hexagonal LiYbCd (P$\bar{6}$m2, hexagonal) by r2SCAN-L (remark: doubtful: it includes the strain energy of another functional's geometry) => E$_{form}$ -0.23 eV atom⁻¹
orthorhombic La$_6$IrGa$_2$ (Amm2, orthorhombic) by r²SCAN => E$_{form}$ -0.54 eV atom⁻¹
monoclinic LaNi$_2$ (C2/m, monoclinic) by r²SCAN => E$_{form}$ -0.24 eV atom⁻¹ [measured: LaNi2 (phase not stated): formation enthalpy = -59.9 kJ/mol, or -0.207 eV/atom]
trigonal SnSi$_2$Ge$_3$ (P3m1, trigonal) by HSE => E$_{form}$ 0.10 eV atom⁻¹
CaZr$_{0.5}$Sn$_{0.5}$O$_3$ (Pnma, orthorhombic), random solid solution by r²SCAN => E$_{form}$ -3.05 eV atom⁻¹
La2Pt3Zn6 (P-62m) by r²SCAN => E$_{form}$ -0.70 eV atom⁻¹
monoclinic Cd$_2$As$_3$P (C2, monoclinic) by PET-MAD-S 1.6 (machine-learned potential) => E$_{form}$ -0.13 eV atom⁻¹
Zn3V2Si4O14 (C2/c) by r2SCAN+U => E$_{form}$ -2.56 eV atom⁻¹
tetragonal YMnGe (P4/nmm, tetragonal) by r²SCAN => E$_{form}$ -0.72 eV atom⁻¹
tetragonal copper(I) azide (I4$_1$/a, tetragonal) by optB88-vdW => E$_{form}$ 0.53 eV atom⁻¹ [measured: formation enthalpy = 280 kJ/mol]
tetragonal CsMg$_4$Sb$_3$ (P4/mmm, tetragonal) by r2SCAN+rVV10 => E$_{form}$ -0.63 eV atom⁻¹
orthorhombic CdHgZnSe$_3$ (Pmm2, orthorhombic) by PET-OMat-S (machine-learned potential) => E$_{form}$ -0.50 eV atom⁻¹
monoclinic copper germanium selenide (Cc, monoclinic) by r²SCAN => E$_{form}$ -0.30 eV atom⁻¹ [measured: formation enthalpy = -170 kJ/mol, or -0.3 eV per atom (at 298 K, by electromotive force measurements)]
monoclinic Ag$_2$CdSiTe$_3$S (Cm, monoclinic) by HSE06+D3 => E$_{form}$ -0.25 eV atom⁻¹
orthorhombic Hf$_2$Ru$_2$SiGe$_3$ (Amm2, orthorhombic) by r2SCAN+rVV10 => E$_{form}$ -0.45 eV atom⁻¹
tetragonal Ba$_2$Pd$_4$AgGe$_3$ (P$\bar{4}$m2, tetragonal) by r²SCAN => E$_{form}$ -0.60 eV atom⁻¹
orthorhombic VNiAs (Pnma, orthorhombic) by r²SCAN => E$_{form}$ -0.51 eV atom⁻¹
orthorhombic LaYCo (Immm, orthorhombic) by HSE => E$_{form}$ 0.10 eV atom⁻¹
rhombohedral Fe$_7$CrMo$_{12}$O$_{48}$ (R3, rhombohedral) by r2SCAN+U => E$_{form}$ -1.88 eV atom⁻¹
trigonal SnZn$_3$Se$_3$Te (P3m1, trigonal) by GGA-PBEsol => E$_{form}$ -0.45 eV atom⁻¹
monoclinic Sc(O$_2$)(OH)·3H$_2$O (Cm, monoclinic) by r2SCAN+rVV10 => E$_{form}$ -1.40 eV atom⁻¹
cubic In$_4$SbN$_3$ (Pm$\bar{3}$m, cubic) by r²SCAN => E$_{form}$ 0.81 eV atom⁻¹
tetragonal Ba$_2$YCu$_3$O$_6$ (P4/mmm, tetragonal) by r²SCAN => E$_{form}$ -2.13 eV atom⁻¹
rhombohedral CaTiCl$_6$ (R$\bar{3}$, rhombohedral) by LDA => E$_{form}$ -2.05 eV atom⁻¹